| Compound | Symmetry | System | Functional | Atomic volume [Å³/atom] | measured |
|---|---|---|---|---|---|
| L12 Cu$_{3}$Pd | - | - | GGA-PBE | 13.0 | volume = 12.56 Å³/atom (diffraction) |
| tetragonal AlGa$_{2}$InP$_{4}$ | P-4m2 | - | PBE+D3 | 21.9 | - |
| NiAs-type titanium monoarsenide | - | - | DFT-LDA | 16.7 | - |
| trigonal zinc silicon nitride | P3m1 | -1% (10-10) biaxial strain | GGA-PBE | 10.6 | - |